composition & method & unit cell volume [Å³] \\
\hline
Y3Co (Pnma, 16 atoms per cell, single crystal, 180 K, single-crystal neutron diffraction) & experiment & 421.1 \\
CeCrGe3 (hexagonal perovskite, P63/mmc, Z = 2, 5 K, neutron powder diffraction) & experiment & 184.3 \\
ReH8Br6N2 (Fm-3m, Z = 4, diffraction) & experiment & 1122 \\
NaRhF6 (R-3, hexagonal axes, 24 atoms per cell, powder XRD) & experiment & 347.6 \\
GeMg2 (fluorite or antifluorite, Fm-3m, Z = 4) & experiment & 261 \\
Cs4SrSn3Se9 (R3, hexagonal axes, Z = 3, 293 K, diffraction) & experiment & 1770 \\
Ba5Nb4O15 (P-3m1, Z = 1, 298 K, diffraction) & experiment & 342.8 \\
Na2Ti3O7 (P21/m, Z = 2, diffraction) & experiment & 291.8 \\
Cs2KVF6 (Fm-3m, 40 atoms per cell, diffraction) & experiment & 740.5 \\
Na2MgB4H20N4 (I41/a, Z = 4, 298 K, diffraction) & experiment & 1127 \\
Cs2UCl6 (P-3m1, 9 atoms per cell, diffraction) & experiment & 295.2 \\
MnSiN2 (Pna21, 16 atoms per cell, 293 K, powder XRD) & experiment & 174.1 \\
LiCl (cubic, Fm-3m, Z = 4, 298 K, asymmetric X-ray film method) & experiment & 135.8 \\
V6NiH16C4N4O14 (Cmce, 180 atoms per cell, 296 K, diffraction) & experiment & 1881 \\
C8H16Cl2CuHg2N8 (P-1, Z = 1, 293 K, diffraction) & experiment & 459.2 \\
MgV2O4 (spinel, Fd-3m, Z = 8) & experiment & 596.1 \\